Computed values

glassy 25Ta2O5–50ZrO2–25GeO2 (mol%) / r2SCAN+rVV10 (remark: a learned potential made the glass; this method failed its lab check; its conductivities tend to be low) / thermal conductivity (Allen-Feldman, 100 K) 0.397 W/mK / thermal conductivity (Allen-Feldman, 150 K) 0.545 W/mK / thermal conductivity (Allen-Feldman, 200 K) 0.651 W/mK / thermal conductivity (Allen-Feldman, 250 K) 0.729 W/mK / thermal conductivity (Allen-Feldman, 400 K) 0.860 W/mK / thermal conductivity (Allen-Feldman, 500 K) 0.902 W/mK
Pb2Sn2GeSTe4 (Imm2, No. 44), +1% equibiaxial strain in (001), other strain components zero / r2SCAN / avg. NN distance r_NN 2.904 Å / minimum first-shell distance around Te 2.992 Å / longest Te–neighbour distance in the first coordination sphere 3.485 Å
body-centered cubic niobium / r2SCAN / electronic density of states near the Fermi level (within about 0.2 eV) 1.471 states/eV per atom / average Fermi velocity 5.784 10⁵ m/s / direction-averaged Drude plasma frequency 9.283 eV / (ρλ)_avg over directions 3.954 10⁻¹⁶ Ω m²; vs lab value: plasma energy = 7.21 eV (from infrared Drude fit, optical), product of resistivity and mean free path = 3.7 10⁻¹⁶ Ω m² (the empirical constant of Goodman and Kuhn)
TiSHCl (R3m, No. 160), under biaxial strain of +0.8% in the (0001) plane / B1WC / calculated direct band gap 2.377 eV
AuIBr (P-1, No. 2) / r2SCAN+rVV10 / real permittivity ε′ at 633 nm 4.3 / imaginary part of the relative permittivity at 633 nm 3.2
GaNbO2 (R-3m, No. 166) / PBEsol+DMFT / largest persistent d-electron local moment in the paramagnet 0.091 μB / largest instantaneous d-shell magnetic moment 1.535 μB / mass enhancement factor 1.083
CuAl (Cm) / r2SCAN / mean net atomic charge of Cu from Bader analysis -1.17 e / mean net atomic charge of Al from Bader analysis 1.17 e
NpSc3Rb3S8 (R-3m, No. 166) / r2SCAN+rVV10 / effective mass of conduction electrons within the a–b plane 2.4 m₀
Ti5HfC6 (C2/m, No. 12) / r2SCAN / reflectance at 450 nm 45 % / reflectance at 550 nm 45 % / reflectance at 633 nm 47 % / reflectance at 650 nm 47 %
CdPbAs2 (Ama2), on the lattice of CdSnAs2 / r2SCAN / R at 589 nm 35.05 % / n(589 nm) 3.049 / extinction coefficient κ (λ = 589 nm) 1.543 / n(193 nm) 1.220 / extinction coefficient κ (λ = 193 nm) 2.216
La2TiPt3Ge4 (P-4m2) / HSE06 / calculated E_g 0.00 eV
Ru3Fe6Sr18O34 (C2/m, No. 12) / r2SCAN+U / atomic volume 14.1 Å3/atom
(0001) Ba5Sb3 surface (P63/mcm, No. 193) / r2SCAN+rVV10 (remark: may be polar) / surface formation energy 0.56 J m-2
YP5 (yttrium pentaphosphide) (P21/m, No. 11), phosphorus-site germanium, Wyckoff position 4f (0.38, 0.59, 0.05), growth conditions most favorable for the defect / r2SCAN with HSE06 band edges / formation energy in the 0 charge state with the Fermi level at the valence band maximum 1.57 eV / formation energy in the -1 charge state with the Fermi level at the valence band maximum 1.63 eV
SrCoRuAs2 (I-4m2), 99Ru Mössbauer spectrum / r2SCAN / isomer shift at Ru nuclei with respect to a metallic Ru absorber -0.43 mm/s / ruthenium nuclear quadrupole coupling e²Qq 0.12 mm/s / V_zz(Ru) 1.52 ×10²¹ V/m² / Ru quadrupolar asymmetry parameter η_Q 0.00
ScYGe2O7 (C2, No. 5), hole-type charge carriers / r2SCAN+SOC / thermoelectric power (TEP) at 900 K with doping of 1e+18 per cubic centimetre 819 μV/K / thermoelectric power (TEP) at 900 K with doping of 1e+19 per cubic centimetre 621 μV/K / thermoelectric power (TEP) at 900 K with doping of 1e+20 per cubic centimetre 423 μV/K / thermoelectric power (TEP) at 900 K with doping of 1e+21 per cubic centimetre 230 μV/K